Simulation summary

AgGa3Al6 (space group Cmc2_1, orthorhombic) / r²SCAN / field gradient Vzz (Ag) 4.40 ×10²¹ V/m² / field gradient's asymmetry (Ag) 0.18
CeInSiS4 (space group P-1, triclinic) / r²SCAN+rVV10 / field gradient Vzz (In) 2.48 ×10²¹ V/m² / field gradient's asymmetry (In) 0.55 / quadrupole coupling size (In) 46.2 MHz / highest NQR line (In) 7.52 MHz / field gradient Vzz (Si) -1.23 ×10²¹ V/m² / field gradient's asymmetry (Si) 0.46
InNHF (space group Pca2_1, orthorhombic) / HSE06+D3 / net moment 0.0 μB per atom
LiBiS2 (space group R-3m), +1.5% biaxial strain in the (0001) plane / r²SCAN / energy relative to the unstrained cell 3.185 meV/atom / mean in-plane stress, positive in tension 1.631 GPa
Bi(SeO3)Cl (space group Pnma, orthorhombic) / r²SCAN / distance to the next valence band 0.00 eV
D022 TaAl3 (space group I4/mmm) / r²SCAN / rms displacement along one axis at 298 K (Ta) 0.050 Å / rms displacement along one axis at 298 K (Al) 0.071 Å
CuAu-type In0.5Ga0.5As, Si(Ga)-Te(As) complex, ordered alloy / HSE06 / net spin moment (charge +2) 0 μB
MgAu3Zn4 (010) (space group C2/m, monoclinic), 7.3 Å thick / BEEF-vdW (remark: doubtful) / density of states within about 0.2 eV of the Fermi level 0.335 states/eV per atom
YU2N2S3 (space group I4/mmm, tetragonal) / HSE06 / computed band gap 0.0 eV
Al2SiO5 (space group Pm, monoclinic) / HSE06 / computed least direct gap 6.17 eV / computed band gap with spin-orbit coupling 6.17 eV [expt.: Al2SiO5 (Pnma): band gap = 9.1 eV (single crystal, XPS valence edge plus core-level electron energy loss onset)]
BiAlIrO6 (space group P-31c, trigonal) / r²SCAN / mean phonon frequency 373 cm-1 / Debye temperature of the mean phonon frequency 715 K / widest phonon gap 30 cm-1 / zero point energy 69.3 meV/atom / isochoric specific heat at 298 K 0.319 J/(g K)
In2Ga5N6Sb (space group R3m, rhombohedral) / r²SCAN / energy of formation -0.3 eV per atom